DFT results

DFT-r2SCAN predicts that LaZn2Ga2 (P4/nmm) has a La 5d electron count per atom (filled states) of 2.4, a centre of gravity of the occupied La 5d states with respect to the Fermi energy of -2.27 eV, a La 4f electron count per atom (filled states) of 0.2, a centre of gravity of the occupied La 4f states with respect to the Fermi energy of -1.57 eV, a Zn 3d electron count per atom (filled states) of 9.9 and a centre of gravity of the occupied Zn 3d states with respect to the Fermi energy of -7.53 eV.
vdW-DF2 gives tungsten-site vanadium (site 1 of 5) in intermetallic TaW5Mo (Fmm2) (doped with 20% vanadium) a D(E) averaged from about 0.4 eV below to about 0.4 eV above E_F of 0.575 states/eV per atom.
DFT-r2SCAN predicts that Y8GeAs4S3 (R-3m) has an average Bader charge of Y of 1.80 e, an average Bader charge of Ge of -2.07 e, an average Bader charge of As of -1.90 e and an average Bader charge of S of -1.58 e.
r2SCAN+rVV10 gives Rb4I3Br (Cmmm) a principal EFG component V_zz at the Br site of 0.73 ×10²¹ V/m², a (V_xx − V_yy)/V_zz at the Br site of 0.88, a magnitude of e²qQ/h at the Br site of 5.47 MHz and a highest-frequency Br NQR line of 3.07 MHz.
DFT-r2SCAN predicts that hexagonal perovskite Ru2Ba3NaO9 has a principal EFG component V_zz at the Na site of 0.00 ×10²¹ V/m², a principal EFG component V_zz at the Ru site of -5.36 ×10²¹ V/m², a (V_xx − V_yy)/V_zz at the Ru site of 0.00, a magnitude of e²qQ/h at the Ru site of 59.7 MHz and a highest-frequency Ru NQR line of 17.9 MHz.
r2SCAN+rVV10 gives Tl3BiPu3Se8 (thallium bismuth plutonium selenide) (R-3m) a principal EFG component V_zz at the Tl site of -5.08 ×10²¹ V/m², a (V_xx − V_yy)/V_zz at the Tl site of 0.37, a principal EFG component V_zz at the Bi site of -12.2 ×10²¹ V/m², a (V_xx − V_yy)/V_zz at the Bi site of 0.00, a magnitude of e²qQ/h at the Bi site of 125 MHz and a highest-frequency Bi NQR line of 20.8 MHz.
r2SCAN+rVV10 gives r-BS (R-3m) a modulus of elasticity in shear of 48.6 GPa, a tensile modulus of 115 GPa, a Poisson's ratio ν of 0.18, a ρ of 2.59 g/cm³, a modulus of hydrostatic compression of 33.1 GPa and a universal anisotropic index of 12. As measured, it has a bulk modulus of 42.2 GPa (rhombohedral r-BS, powder, 300 K, synchrotron X-ray diffraction in diamond anvil cell).
DFT-r2SCAN gives intermetallic Ti4ZnGa5 (P4/m) a Ti 3d partial density of states at the Fermi level per eV per Ti atom of 1.01, a Zn 3d partial density of states at the Fermi level per eV per Zn atom of 0.014, a Ga 4s partial density of states at the Fermi level per eV per Ga atom of 0.018 and a Ga 4p partial density of states at the Fermi level per eV per Ga atom of 0.17.